formula; space group; system; method; remark; result; experimental value
ScCoPdSn; P4/nmm; double counting: fixed, bands: r2scan, kelvin: 600; r2SCAN+DMFT at 600 K with a fixed double counting; -; magnetic ions' share of the states at the poorer edge of the gap by DMFT, taken as 0 if there is no gap or a wide band sets it 0.00 %; -
ceria (CeO₂); -; +2.4% uniaxial strain parallel to [110]; PET-OMat-S (machine-learned potential); -; "mean lattice thermal conductivity at 300 K 10.54 W/(m K); mean lattice thermal conductivity at 300 K with a single isotope of each element 10.55 W/(m K)"; unstrained CeO2 (Fm-3m): thermal conductivity 11.5 W/(m K) (ceramic, 311 K, not fully dense, bulk density 6.20 g/cm3, high vacuum apparatus)
Rb₃Sb₂Br₉; P3̄m1; -; r2SCAN+rVV10, corrected for spin-orbit coupling; -; formation energy -1.27 eV/atom; -
barium tetrafluorostannate; Amm2; -; r2SCAN meta-GGA; -; "spontaneous polarisation 35.4 μC/cm²; switching barrier upper bound 49.6 meV/atom; polar well depth upper bound 49.6 meV/atom; ideal switching field upper bound 18.5 MV/cm; non-polar reference's energy above the crystal 49.6 meV/atom"; -
orthorhombic GeS; Pnma; -0.8% uniaxial strain along [001]; r2SCAN+rVV10; -; "longest distance from S to its first shell of neighbours 2.438 Å; mean transverse strain 0.173 %"; -
ZnInAlSe₄; I4̄; n-type carriers; r2SCAN + SOC; -; "Seebeck coefficient at 300 K (doping 1e+18 per cm³) -286 μV/K; Seebeck coefficient at 300 K (doping 1e+19 per cm³) -116 μV/K; Seebeck coefficient at 300 K (doping 1e+20 per cm³) -32 μV/K"; -
Ca₃Ga₂N₄; C2/c; -; r2SCAN meta-GGA; -; "mean Bader charge (Ca) 1.46 e; mean Bader charge (Ga) 1.44 e; mean Bader charge (N) -1.82 e"; -
HfRu₃N₄; Pm3̄m; -; DFT (PBEsol); -; "density of states within about 0.2 eV of the Fermi level 0.895 states/eV per atom; spin polarisation near the Fermi level -7.52 %; shear modulus (Hill average) 37.64 GPa; Young's modulus (Hill average) 108.6 GPa; elastic constant C11 557.9 GPa; elastic constant C12 190.7 GPa"; -
Fe₄O₅F₃; P1; -; r2SCAN+U; -; "energy above hull 74 meV/atom; density 4.64 g/cm³"; -
Fr₂LiMoF₆; Fm3̄m; -; r2SCAN+U; -; "mean Bader charge (Fr) 0.94 e; mean Bader charge (Li) 0.95 e; mean Bader charge (Mo) 2.14 e; mean Bader charge (F) -0.83 e"; -
Ce3HgO; Pm-3m; (310) surface; r2SCAN+rVV10; -; surface energy 1.22 J/m2; -
melt-quenched amorphous (Ta₂O₅)₀.₈₅(La₂O₃)₀.₁₅; -; -; r2SCAN+rVV10; a learned potential made the glass; "harmonic heat capacity (500 K) 0.348 J/(g K); harmonic heat capacity (600 K) 0.360 J/(g K)"; -
1T-SnSe2; P-3m1; -; HSE06 hybrid DFT; -; "electronic permittivity 8.70; refractive index 2.95; birefringence 0.477; reflectance below the gap 0.244; electronic polarisability 13.6 Å³ per formula unit"; electronic permittivity 9.4 (along c), refractive index 2.88 (at 589 nm, least principal value), size of the birefringence 0.38 (CdI2 type, single crystal, at 1000 nm)
CaInBi; Cmcm; -; r2SCAN+rVV10; -; "nearest neighbours (In–In) 2.81 Å; nearest neighbours (In–Bi) 2.99 Å; nearest neighbours (Ca–Bi) 3.23 Å"; -
Li3LuBr6; C2/c; -; r2SCAN+rVV10; -; formation energy -1.86 eV/atom; -
Sc₃ZnN; Pm3̄m; -; HSE06 hybrid DFT; -; formation energy -1.08 eV/atom; -
indium antimonide; -; +2.4% uniaxial strain parallel to [110]; GAM; -; lowest optical phonon at the zone centre (negative if imaginary) 148.5 cm⁻¹; -
RbAgPuCl₆; P3̄1c; -; r2SCAN+U; -; "energy above hull 14 meV/atom; density 3.55 g/cm³"; -
Y₂AlGe₃; Pnma; -; r2SCAN meta-GGA; -; "elastic constant (C11) 115 GPa; elastic constant (C12) 63.5 GPa; elastic constant (C13) 47.6 GPa; elastic constant (C22) 134 GPa; elastic constant (C23) 45.0 GPa; elastic constant (C33) 143 GPa"; -
ScAu₃Al₂; P6₃/mmc; -; r2SCAN meta-GGA; -; "width of hyperbolic range 0.12 eV; mean interband ε2 from 800 to 2500 nm 42"; -
Ni4Zn3Si; P4/mmm; -; r2SCAN meta-GGA; -; "colour CIELAB (L*) 78; colour CIELAB (a*) 0.00; colour CIELAB (b*) 16; colour CIELAB (C*) 16"; -
titanium(III) sulfide; Cc; -; r2SCAN meta-GGA; -; states at the Fermi level 0.48 per eV per atom; -
UAu₂Sn; I4/mmm; -; r2SCAN meta-GGA; -; "unscreened plasma energy of free electrons 3.83 eV; least unscreened plasma energy over polarisations 3.42 eV; lowest plasmon 13.34 eV; plasmonic quality −ε1/ε2 at 633 nm 0.61; sunlight absorbed by an opaque piece 36 %; daylight through a 10 nm film 26 %"; -
InSnS₃; P3̄1m; -; GW (G0W0 from HSE06); -; computed band gap 1.39 eV; -